DFT results

Formula; Space group; Method; Remark; Total magnetic moment per atom [μB per atom]; measured
Ti2Ga3Al; Cmmm; DFT (r2SCAN); -; 0.00; -
CeMn4S8; R-3m; DFT (r2SCAN); -; 0.14; -
CsSrNpCl6; P-31c; r²SCAN+rVV10; -; 0.44; -
Rb2LiNpS4; P2/m, No. 10; r²SCAN+rVV10; -; 0.00; -
WCo7; P-6m2, No. 187; DFT (r2SCAN); -; 1.10; -
V13WS26; P-3; DFT (r2SCAN); the magnetic order is undecided; 0.45; -
LiCuBe4; F-43m, No. 216; DFT (r2SCAN); -; 0.00; -
CsTlZnSiTe4; Fdd2; hybrid DFT (HSE06); -; 0.00; -
Na2ScTiS4; P2/m, No. 10; hybrid DFT (HSE06); -; 0.12; -
LaIrSbO6; P-31m, No. 162; DFT (PBEsol); -; 0.11; -
Gd2In; P63/mmc, No. 194; PBEsol+SOC; -; 4.96; -
C17H11CoN3O4; Pc; r²SCAN+rVV10; -; 0.08; -
Th3SbAs3; P4/nmm; r²SCAN+rVV10; -; 0.00; -
MnCu4In; F-43m, No. 216; hybrid DFT (HSE06); -; 0.75; -
KBaYWO6; F-43m, No. 216; DFT (r2SCAN); -; 0.00; -
FeAlRh2O6; R3, No. 146; r²SCAN+U; -; 0.00; -
Th2Ge; I4/mcm, No. 140; DFT (r2SCAN); -; 0.00; -
Fe2Ni7; P-62m, No. 189; DFT (r2SCAN); -; 1.17; -
Lu7ZrFe8C8; P-4m2, No. 115; DFT (r2SCAN); -; 0.00; -
Ni3Pd; I4/mmm, No. 139; hybrid DFT (HSE06); doubtful: the run may have ended in a false, metastable or unconverged electronic or spin state; 0.73; Ni0.75Pd0.25 (alloy, Fm-3m): saturation moment per atom 0.59 μB
ordered CdTe0.8Se0.2; P3m1, No. 156; HSE06+D3; -; 0.00; -
LiSr3CeMgCd4As7; R3m, No. 160; DFT (r2SCAN); the magnetic order is undecided; 0.00; -
Ti2Se5; P21/m, No. 11; r²SCAN+rVV10; -; 0.00; -
RbTl2V3F12; R-3m, No. 166; r²SCAN+U; -; 0.33; -